Within PET-MAD, harmonic, on a structure that the potential relaxed and DFT didn't, GaSi5 [#164] is found to have an upper-to-lower edge frequency ratio of the lowest phonon band gap (machine-learning potential, 1 if no gap) of 1, a zero-point energy from a machine-learned potential of 55.1 meV per atom and a vibrational contribution to the entropy at T = 298 K (ML potential) of 138.0 J/(mol K).
La2Zn3P4 [#11] was studied in PET-MAD, harmonic, on a structure that the potential relaxed and DFT didn't, where its upper-to-lower edge frequency ratio of the lowest phonon band gap (machine-learning potential, 1 if no gap) equals 1.09, its zero-point energy from a machine-learned potential equals 33.2 meV per atom and its vibrational contribution to the entropy at T = 298 K (ML potential) equals 298.8 J/(mol K).
Ca2Y2O5 [#55] was studied in PET-MAD, harmonic, on a structure that the potential relaxed and DFT didn't, where its upper-to-lower edge frequency ratio of the lowest phonon band gap (machine-learning potential, 1 if no gap) equals 1, its zero-point energy from a machine-learned potential equals 55.3 meV per atom and its vibrational contribution to the entropy at T = 298 K (ML potential) equals 189.0 J/(mol K).
Measurements on Ga (Cmce) find a standard entropy of 40.8 J/(mol K) (298.15 K, evaluated compilation). Within PET-MAD, harmonic, on a structure that the potential relaxed and DFT didn't, Ga [R-3m] is found to have an upper-to-lower edge frequency ratio of the lowest phonon band gap (machine-learning potential, 1 if no gap) of 1, a zero-point energy from a machine-learned potential of 22.2 meV per atom and a vibrational contribution to the entropy at T = 298 K (ML potential) of 42.5 J/(mol K).
Within PET-MAD, harmonic, on a structure that the potential relaxed and DFT didn't, Mg3TiSe5 [P21/m] is found to have an upper-to-lower edge frequency ratio of the lowest phonon band gap (machine-learning potential, 1 if no gap) of 1, a zero-point energy from a machine-learned potential of 30.2 meV per atom and a vibrational contribution to the entropy at T = 298 K (ML potential) of 306.9 J/(mol K).
Within PET-OMat, harmonic, on a structure that the potential relaxed and DFT didn't, Yb2MoN4 [#62] is found to have an upper-to-lower edge frequency ratio of the lowest phonon band gap (machine-learning potential, 1 if no gap) of 1.08, a zero-point energy from a machine-learned potential of 65.8 meV per atom and a vibrational contribution to the entropy at T = 298 K (ML potential) of 149.8 J/(mol K).
Within a learned potential, harmonic, on a structure that the potential relaxed and DFT didn't, SrBON [#167] is found to have an upper-to-lower edge frequency ratio of the lowest phonon band gap (machine-learning potential, 1 if no gap) of 1.05, a zero-point energy from a machine-learned potential of 97.0 meV per atom and a vibrational contribution to the entropy at T = 298 K (ML potential) of 68.8 J/(mol K).
Within a learned potential, harmonic, on a structure that the potential relaxed and DFT didn't, TiNbB2 [#38] is found to have an upper-to-lower edge frequency ratio of the lowest phonon band gap (machine-learning potential, 1 if no gap) of 1.38, a zero-point energy from a machine-learned potential of 77.6 meV per atom and a vibrational contribution to the entropy at T = 298 K (ML potential) of 56.8 J/(mol K).
La2AlSe5 [Cm] was studied in PET-MAD, harmonic, on a structure that the potential relaxed and DFT didn't, where its upper-to-lower edge frequency ratio of the lowest phonon band gap (machine-learning potential, 1 if no gap) equals 1.33, its zero-point energy from a machine-learned potential equals 26.8 meV per atom and its vibrational contribution to the entropy at T = 298 K (ML potential) equals 310.4 J/(mol K).
Within PET-MAD, harmonic, on a structure that the potential relaxed and DFT didn't, MgTa2N4 [#122] is found to have an upper-to-lower edge frequency ratio of the lowest phonon band gap (machine-learning potential, 1 if no gap) of 1.02, a zero-point energy from a machine-learned potential of 73.3 meV per atom and a vibrational contribution to the entropy at T = 298 K (ML potential) of 130.2 J/(mol K).
ordered In0.5Ga1.5O3 [#15] was studied in PET-MAD, harmonic, on a structure that the potential relaxed and DFT didn't, where its upper-to-lower edge frequency ratio of the lowest phonon band gap (machine-learning potential, 1 if no gap) equals 1, its zero-point energy from a machine-learned potential equals 69.6 meV per atom and its vibrational contribution to the entropy at T = 298 K (ML potential) equals 92.0 J/(mol K).
Within PET-MAD, harmonic, on a structure that the potential relaxed and DFT didn't, LaGa3O6 [C2/c] is found to have an upper-to-lower edge frequency ratio of the lowest phonon band gap (machine-learning potential, 1 if no gap) of 1.13, a zero-point energy from a machine-learned potential of 65.3 meV per atom and a vibrational contribution to the entropy at T = 298 K (ML potential) of 200 J/(mol K).
KNa2SrFe2P3O12 [#15] was studied in a learned potential, harmonic, on a structure that the potential relaxed and DFT didn't, where its upper-to-lower edge frequency ratio of the lowest phonon band gap (machine-learning potential, 1 if no gap) equals 1.24, its zero-point energy from a machine-learned potential equals 78.1 meV per atom and its vibrational contribution to the entropy at T = 298 K (ML potential) equals 439 J/(mol K).
Within PET-OMat, harmonic, on a structure that the potential relaxed and DFT didn't, NiSi2O5 [#60] is found to have an upper-to-lower edge frequency ratio of the lowest phonon band gap (machine-learning potential, 1 if no gap) of 1.18, a zero-point energy from a machine-learned potential of 90.6 meV per atom and a vibrational contribution to the entropy at T = 298 K (ML potential) of 123.2 J/(mol K).
Ni3InGe2 [#191] (element: In) was studied in a learned potential, harmonic, on a structure that the potential relaxed and DFT didn't, where its upper-to-lower edge frequency ratio of the lowest phonon band gap (machine-learning potential, 1 if no gap) equals 1, its zero-point energy from a machine-learned potential equals 32.4 meV per atom, its vibrational contribution to the entropy at T = 298 K (ML potential) equals 195.0 J/(mol K), its MLIP-predicted mean indium phonon frequency equals 128 cm⁻¹ and its single-axis rms vibrational amplitude of indium at 298 K with a machine learning interatomic potential equals 0.088 angstrom.
LaRuSiO5 [#15] was studied in PET-OMat, harmonic, on a structure that the potential relaxed and DFT didn't, where its upper-to-lower edge frequency ratio of the lowest phonon band gap (machine-learning potential, 1 if no gap) equals 1.03, its zero-point energy from a machine-learned potential equals 72.9 meV per atom and its vibrational contribution to the entropy at T = 298 K (ML potential) equals 154.4 J/(mol K).
Ca15Sc(BO3)(SeO3)15 [P1] was studied in a learned potential, harmonic, on a structure that the potential relaxed and DFT didn't, where its upper-to-lower edge frequency ratio of the lowest phonon band gap (machine-learning potential, 1 if no gap) equals 1.08, its zero-point energy from a machine-learned potential equals 68.5 meV per atom and its vibrational contribution to the entropy at T = 298 K (ML potential) equals 1648 J/(mol K).
Within PET-MAD, harmonic, on a structure that the potential relaxed and DFT didn't, Sr2Lu2O5 [#55] is found to have an upper-to-lower edge frequency ratio of the lowest phonon band gap (machine-learning potential, 1 if no gap) of 1.03, a zero-point energy from a machine-learned potential of 49.1 meV per atom and a vibrational contribution to the entropy at T = 298 K (ML potential) of 225.9 J/(mol K).
Ni3PdSb3 [#166] was studied in a learned potential, harmonic, on a structure that the potential relaxed and DFT didn't, where its upper-to-lower edge frequency ratio of the lowest phonon band gap (machine-learning potential, 1 if no gap) equals 1.06, its zero-point energy from a machine-learned potential equals 27.9 meV per atom and its vibrational contribution to the entropy at T = 298 K (ML potential) equals 253.4 J/(mol K).
Within PET-MAD, harmonic, on a structure that the potential relaxed and DFT didn't, CoInF7 [#62] is found to have an upper-to-lower edge frequency ratio of the lowest phonon band gap (machine-learning potential, 1 if no gap) of 1.06, a zero-point energy from a machine-learned potential of 58.4 meV per atom and a vibrational contribution to the entropy at T = 298 K (ML potential) of 207.9 J/(mol K).
Within PET-MAD, harmonic, on a structure that the potential relaxed and DFT didn't, Y2PtO5 [#12] is found to have an upper-to-lower edge frequency ratio of the lowest phonon band gap (machine-learning potential, 1 if no gap) of 1.07, a zero-point energy from a machine-learned potential of 64.3 meV per atom and a vibrational contribution to the entropy at T = 298 K (ML potential) of 155.2 J/(mol K).
Co3Ag3Sb4 [#6] was studied in PET-OMat, harmonic, on a structure that the potential relaxed and DFT didn't, where its upper-to-lower edge frequency ratio of the lowest phonon band gap (machine-learning potential, 1 if no gap) equals 1, its zero-point energy from a machine-learned potential equals 24.8 meV per atom and its vibrational contribution to the entropy at T = 298 K (ML potential) equals 389 J/(mol K).
TiRu4Si3 [I41/amd] was studied in a learned potential, harmonic, on a structure that the potential relaxed and DFT didn't, where its upper-to-lower edge frequency ratio of the lowest phonon band gap (machine-learning potential, 1 if no gap) equals 1, its zero-point energy from a machine-learned potential equals 46.6 meV per atom and its vibrational contribution to the entropy at T = 298 K (ML potential) equals 187.2 J/(mol K).
Ti2MoAs5 [#12] was studied in PET-MAD, harmonic, on a structure that the potential relaxed and DFT didn't, where its upper-to-lower edge frequency ratio of the lowest phonon band gap (machine-learning potential, 1 if no gap) equals 1, its zero-point energy from a machine-learned potential equals 33.5 meV per atom and its vibrational contribution to the entropy at T = 298 K (ML potential) equals 248.0 J/(mol K).
PrZrCl7 [P21/c] was studied in PET-OMat, harmonic, on a structure that the potential relaxed and DFT didn't, where its upper-to-lower edge frequency ratio of the lowest phonon band gap (machine-learning potential, 1 if no gap) equals 1.06, its zero-point energy from a machine-learned potential equals 28.9 meV per atom and its vibrational contribution to the entropy at T = 298 K (ML potential) equals 341.1 J/(mol K).
In3WN5 [#4] was studied in PET-MAD, harmonic, on a structure that the potential relaxed and DFT didn't, where its upper-to-lower edge frequency ratio of the lowest phonon band gap (machine-learning potential, 1 if no gap) equals 1.12, its zero-point energy from a machine-learned potential equals 66.1 meV per atom and its vibrational contribution to the entropy at T = 298 K (ML potential) equals 204.3 J/(mol K).
Mg3WP4 [#147] was studied in PET-MAD, harmonic, on a structure that the potential relaxed and DFT didn't, where its upper-to-lower edge frequency ratio of the lowest phonon band gap (machine-learning potential, 1 if no gap) equals 1.08, its zero-point energy from a machine-learned potential equals 46.2 meV per atom and its vibrational contribution to the entropy at T = 298 K (ML potential) equals 200.0 J/(mol K).
Within PET-MAD, harmonic, on a structure that the potential relaxed and DFT didn't, LaYSiS5 [#14] is found to have an upper-to-lower edge frequency ratio of the lowest phonon band gap (machine-learning potential, 1 if no gap) of 1.04, a zero-point energy from a machine-learned potential of 41.7 meV per atom and a vibrational contribution to the entropy at T = 298 K (ML potential) of 232.8 J/(mol K).
GeS3 [C2] was studied in PET-MAD, harmonic, on a structure that the potential relaxed and DFT didn't, where its upper-to-lower edge frequency ratio of the lowest phonon band gap (machine-learning potential, 1 if no gap) equals 1.1, its zero-point energy from a machine-learned potential equals 42.4 meV per atom and its vibrational contribution to the entropy at T = 298 K (ML potential) equals 122.0 J/(mol K).
Sr2Y2O5 [#55] was studied in PET-MAD, harmonic, on a structure that the potential relaxed and DFT didn't, where its upper-to-lower edge frequency ratio of the lowest phonon band gap (machine-learning potential, 1 if no gap) equals 1, its zero-point energy from a machine-learned potential equals 50.6 meV per atom and its vibrational contribution to the entropy at T = 298 K (ML potential) equals 212.4 J/(mol K).
Within PET-MAD, harmonic, on a structure that the potential relaxed and DFT didn't, Ba3Ni3As4 [#12] is found to have an upper-to-lower edge frequency ratio of the lowest phonon band gap (machine-learning potential, 1 if no gap) of 1, a zero-point energy from a machine-learned potential of 24.0 meV per atom and a vibrational contribution to the entropy at T = 298 K (ML potential) of 414 J/(mol K).
Within PET-OMat, harmonic, on a structure that the potential relaxed and DFT didn't, YFeSc2O6 [Pc] is found to have an upper-to-lower edge frequency ratio of the lowest phonon band gap (machine-learning potential, 1 if no gap) of 1, a zero-point energy from a machine-learned potential of 62.1 meV per atom and a vibrational contribution to the entropy at T = 298 K (ML potential) of 188 J/(mol K).